DFT results

HSE06 hybrid DFT run on cesium silver titanium sulfide CsAg₃TiS₄ (P4̄3m, no. 215) finished: theoretical band gap = 2.41 eV
r2SCAN+rVV10 run on Ba₂HgO₂I₂ (C2/m, no. 12) finished: net moment = 0.00 μB per atom
DFT (PBEsol) run on TiNbB (P3m1) finished: volume = 14.0 Å³ per atom
r2SCAN meta-GGA run on KBe2AlF8 (C2/m) finished: shear modulus = 22 GPa, Young's modulus = 53 GPa
DFT (PBEsol) run on antifluorite Li2S (Fm-3m), at 20 GPa finished: volume = 11.4 Å³ per atom [expt.: Li2S (Fm-3m) at ambient pressure: volume 15.62 Å³/atom (diffraction)]
r2SCAN+U run on cesium bismuth cobalt oxide CsBiCoO₄ (P1, no. 1) finished: density = 5.26 g/cm³, energy above competing phases = 184 meV/atom
HSEsol run on sodium calcium lanthanum sulfide NaCa₂LaS₄ (I4/mmm, no. 139) finished: theoretical band gap = 3.13 eV
r2SCAN+U run on magnesium nickel oxide MgNi₄O₅ (R3̄m, no. 166) finished: density = 6.14 g/cm³, energy above competing phases = 10 meV/atom
r2SCAN meta-GGA run on LiRh2Ga (Fm-3m) finished: net moment = 0.00 μB per atom
r2SCAN meta-GGA run on NaNO3 (R3m) finished: energy of formation = -0.97 eV per atom [expt.: NaNO3 (R-3c): formation enthalpy -467.9 kJ/mol (298 K)]
DFT (PBEsol) run on W-Mo compound WMo₂ (P3̄m1, no. 164) finished: volume = 15.4 Å³ per atom
r2SCAN+rVV10 run on BaLa2Se4 (I-42d) finished: energy of formation = -2.38 eV per atom
PBEsol, of the electrons alone run on bismuth copper oxide BiCuO₂ (P2₁/m, no. 11) finished: refractive index = 2.732, birefringence = 0.298
DFT (PBEsol) run on Ruddlesden-Popper distrontium titanate, ε_[001] = -1.5%, uniaxial finished: lowest optical phonon at the zone centre (negative if imaginary) = 113.0 cm⁻¹, mean lattice thermal conductivity at 300 K = 5.317 W/(m K), lattice thermal conductivity across the c axis at 300 K = 5.563 W/(m K), lattice thermal conductivity along the c axis at 300 K = 4.826 W/(m K), mean lattice thermal conductivity at 300 K with a single isotope of each element = 5.333 W/(m K) [expt.: Sr2TiO4 (I4/mmm): thermal conductivity 2.9 W/(m K) (film, 200 nm, along c, 295 K, time-domain thermoreflectance)]
r2SCAN meta-GGA run on calcium aluminum silicide CaAl₂Si₂ (P3̄m1, no. 164) finished: density = 2.37 g/cm³, energy above competing phases = -69 meV/atom, cohesive energy = 4.08 eV/atom, states at Fermi level = 0.09 per eV per atom
r2SCAN+U run on calcium iron fluoride CaFeF₆ (P2₁/c, no. 14) finished: density = 2.97 g/cm³, energy above competing phases = 19 meV/atom
PET-OMat-S+D3(BJ) (machine-learned potential) run on LiScTeSe (R3m, no. 160) finished: volume = 27.5 Å³ per atom
HSE06 with spin-orbit coupling run on CaBiO2Br (Cmcm) finished: band gap with spin-orbit coupling in HSE06 = 4.11 eV, spin splitting at the valence edge in HSE06 = 0.000 meV, Rashba coefficient of the valence edge in HSE06 = 0.00 eV Å, spin splitting at the conduction edge in HSE06 = 0.000 meV, Rashba coefficient of the conduction edge in HSE06 = 0.00 eV Å, valley splitting of the valence edge in HSE06 = 0.000 meV
HSE06@PBE run on Ga8SeS7 (P3m1) finished: theoretical band gap = 2.17 eV
r2SCAN+rVV10 run on cadmium palladium chloride CdPdCl₆ (R3, no. 146) finished: density = 3.68 g/cm³, energy above competing phases = -30 meV/atom, cohesive energy = 2.63 eV/atom
revPBE run on AlBNAs (R3m, no. 160), (0001) plane strained biaxially by -2% finished: energy relative to the unstrained cell = 12.53 meV/atom, mean in-plane stress, positive in tension = -8.067 GPa
r2SCAN+rVV10 run on FeGa2Se4 (I-4) finished: largest atomic moment = 3.34 μB, magnetisation = 0.00 T, lead of parallel spins over the best other order = -5 meV per magnetic atom
DFT (PBE) run on Ba3Ca3HgSn2 (P-62m) finished: density = 4.65 g/cm³, energy above competing phases = 62 meV/atom, cohesive energy = 2.52 eV/atom, states at Fermi level = 1.39 per eV per atom
r2SCAN meta-GGA run on As (Cmce), sheet, 2 layers finished: theoretical smallest direct gap = 0.422 eV [expt.: bulk As (black arsenic, Cmce): band gap 0.3 eV (direct, bulk)]
HSE06@PBE run on brucite (MgH₂O₂), 2D sheet, layer count 5 finished: theoretical smallest direct gap = 5.017 eV
r2SCAN+U run on Rb2Na4O3 (P-3m1) finished: net moment = 0.00 μB per atom
a study of an altermagnet's splitting in HSE06 (with r2SCAN's k-mesh correction) run on copper mercury oxide CuHgO₂ (I4₁/a, no. 88) finished: mean altermagnetic splitting in HSE06 = 0.090 eV
r2SCAN, averaged at 300 K run on rubidium lithium tin oxide RbLiSnO₂ (C2/m, no. 12) finished: mean hole mass = 2.96 mₑ
r2SCAN+rVV10 run on cesium calcium hafnium telluride Cs₂CaHfTe₄ (I4̄2m, no. 121) finished: density = 5.01 g/cm³, energy above competing phases = 100 meV/atom, cohesive energy = 3.86 eV/atom
PW91 run on galena (lead sulphide) finished: volume = 26.9 Å³ per atom [expt.: volume 25.91 Å³/atom (150 K, diffraction)]
r2SCAN meta-GGA run on CuTlGa3 (P4/nmm) finished: energy of formation = 0.01 eV per atom
DFT (PBE) run on indium gallium aluminum phosphide InGaAl₂P₄ (P3m1, no. 156), (112̄0) face, 3.9-Å-thick slab finished: surface ionization energy = 5.69 eV